* ordered Cs0.5K1.5Te (space group P-4m2, No. 115), fixed CsK3Se2 cell: LDA computed minimum vertical band gap 2.117 eV
* Zr2Ni2AlSb (space group I-42d, No. 122): r²SCAN stiffness matrix element C11 258 GPa, stiffness matrix element C12 72.1 GPa, stiffness matrix element C13 70.6 GPa, stiffness matrix element C33 251 GPa, stiffness matrix element C44 74.5 GPa, stiffness matrix element C66 74.9 GPa
* Y2Pd4Ga3Sn (space group P-4m2, No. 115): r²SCAN formation energy per atom -0.81 eV atom⁻¹
* Y2Ti2O7 (space group Cmc21, No. 36): HSE06 high-frequency dielectric constant 4.46, index of refraction (n) 2.11, Δn 0.022, sub-bandgap reflectance 0.128, clamped-ion polarisability 16.6 Å³ per formula unit; vs experimental value: Y2Ti2O7 (Fd-3m): refractive index = 2.34 (quoted bulk value)